Computed values

Task: estimate the r2SCAN result for rhombohedral RbLi6SbO6 (R-3m, rhombohedral).
Answer: calculated smallest direct band-gap energy Eg,dir 4.15 eV and calculated band gap including spin-orbit coupling 4.16 eV

Task: estimate the HSE06 result for tetragonal Ga4SnSb2Te (I-42m, tetragonal).
Answer: calculated smallest direct band-gap energy Eg,dir 0.77 eV

Q: What does HSE06+D3 give for zinc-blende ZnPo?
A: The calculated smallest direct band-gap energy Eg,dir is 0.62 eV, the calculated band gap including spin-orbit coupling is 0.00 eV, the ρ_calc is 7.50 g/cm³ and the decomposition energy (negative if stable) is -255 meV atom⁻¹.
In experiments on it, the density is 7.2 g/cm³ (sphalerite).

Q: What does HSE06 give for KNaTeO4 (P21/m)?
A: The calculated smallest direct band-gap energy Eg,dir is 4.60 eV, the calculated band gap including spin-orbit coupling is 4.61 eV and the calculated minimum vertical band gap in the presence of SOC is 4.61 eV.

Q: What does DD-RSH-CAM with spin-orbit coupling give for Na3MoO4Cl (P4/nmm) (on the r2SCAN structure)?
A: The calculated smallest direct band-gap energy Eg,dir is 8.64 eV.

Task: estimate the HSE06 result for pavonite (AgBi3S5).
Answer: calculated smallest direct band-gap energy Eg,dir 1.16 eV, calculated band gap including spin-orbit coupling 0.64 eV and calculated minimum vertical band gap in the presence of SOC 0.66 eV
Experimentally, AgBi3S5 (C2/m) has a band gap of 0.6 eV (polycrystal, 295 K, diffuse reflectance absorption edge).

Task: estimate the HSE06 result for monoclinic Na2PrErSe4 (P2/m, monoclinic) (remark: 4f levels left out).
Answer: calculated smallest direct band-gap energy Eg,dir 2.52 eV

Q: What does HSE06 give for monoclinic Li3PaGe2Se6 (C2/m, monoclinic)?
A: The calculated smallest direct band-gap energy Eg,dir is 1.87 eV, the calculated band gap including spin-orbit coupling is 1.63 eV and the calculated minimum vertical band gap in the presence of SOC is 1.72 eV.